DFT (PBEsol) run on indium monoselenide (InSe) [Pnnm, No. 58] finished: lowest zone-center optical phonon frequency (negative if imaginary) = 35.02 cm^-1, mean linear expansion coefficient α at 300 K = 3.429 ×10⁻⁶ K⁻¹, overall Grueneisen parameter (T = 300 K) = 0.160, heat capacity Cp at 300 K = 48.30 J/(mol K), entropy at 298.15 K = 85.42 J/(mol K) [lab value: InSe (P63/mmc): heat capacity 49.42 J/(mol K) (298.15 K, adiabatic calorimetry); InSe (phase not stated): linear thermal expansion coefficient 16 10⁻⁶/K (in the basal plane, 300 K); InSe (rhombohedral, R3m): standard entropy 81.6 J/(mol K) (298 K)]
DFT (r2SCAN) run on RhPt2Zn [Cmmm] finished: convex hull distance ΔE_hull = 0.0 meV atom⁻¹, cohesion energy = 4.91 eV atom⁻¹, total DOS at the Fermi energy = 0.73 per eV per atom, γ_bare = 6.88 mJ/(mol K²), mass per unit volume = 16.15 g/cm^3, spin-orbit-corrected formation energy per atom = -0.331 eV atom⁻¹
DFT (r2SCAN) run on Y3NiZn2Al3 [P-62m, No. 189] finished: convex hull distance ΔE_hull = 0.0 meV atom⁻¹, cohesion energy = 3.99 eV atom⁻¹, total DOS at the Fermi energy = 0.54 per eV per atom, γ_bare = 11.43 mJ/(mol K²), mass per unit volume = 5.08 g/cm^3
DFT (r2SCAN) run on In2SnO5 [Pnma, No. 62] finished: vib. entropy (50 K) = 13.6 J/(mol K), vib. entropy (100 K) = 48.0 J/(mol K), vib. entropy (200 K) = 116.8 J/(mol K), vib. entropy (298 K) = 174.4 J/(mol K), vib. entropy (600 K) = 295.2 J/(mol K), vib. entropy (1000 K) = 392.8 J/(mol K)
DFT (r2SCAN) run on U4FeGa12 [Im-3m, No. 229] finished: heat capacity Cv at 50 K = 150 J/(mol K), heat capacity Cv at 100 K = 304 J/(mol K), heat capacity Cv at 200 K = 388 J/(mol K), heat capacity Cv at 298 K = 406 J/(mol K), heat capacity Cv at 600 K = 420 J/(mol K), heat capacity Cv at 1000 K = 423 J/(mol K)
PBEsol+DMFT run on LaRu2GeP [I4mm, No. 107] finished: γel = 5.175 mJ/(mol K²)
PBEsol+DMFT run on RuAg2Cu3 [P3m1] finished: γel = 13.746 mJ/(mol K²)
r²SCAN+rVV10 run on amorphous In16P12Te72 (remark: a learned potential made the glass) finished: vibrational entropy at 300 K = 5.72 k_B per atom, zero-point energy per atom = 20.9 meV atom⁻¹
DFT (r2SCAN) run on BiCr4Se8 [R-3m, No. 166] finished: convex hull distance ΔE_hull = 62 meV atom⁻¹, cohesion energy = 3.47 eV atom⁻¹, total DOS at the Fermi energy = 0.38 per eV per atom, γ_bare = 11.6 mJ/(mol K²), mass per unit volume = 5.58 g/cm^3, spin-orbit-corrected formation energy per atom = -0.644 eV atom⁻¹
PBEsol+DMFT run on YRu2P2 [Fmmm, No. 69] finished: γel = 4.720 mJ/(mol K²)
r²SCAN+rVV10 run on Hf2SbSe2 [R-3m, No. 166] finished: convex hull distance ΔE_hull = 131 meV atom⁻¹, cohesion energy = 5.37 eV atom⁻¹, total DOS at the Fermi energy = 0.41 per eV per atom, γ_bare = 4.80 mJ/(mol K²), mass per unit volume = 8.48 g/cm^3, spin-orbit-corrected formation energy per atom = -1.054 eV atom⁻¹
DFT (r2SCAN) run on Sr2RhPtGa4 [Amm2, No. 38] finished: convex hull distance ΔE_hull = 41 meV atom⁻¹, cohesion energy = 3.99 eV atom⁻¹, total DOS at the Fermi energy = 0.46 per eV per atom, γ_bare = 8.56 mJ/(mol K²), mass per unit volume = 7.26 g/cm^3, spin-orbit-corrected formation energy per atom = -0.723 eV atom⁻¹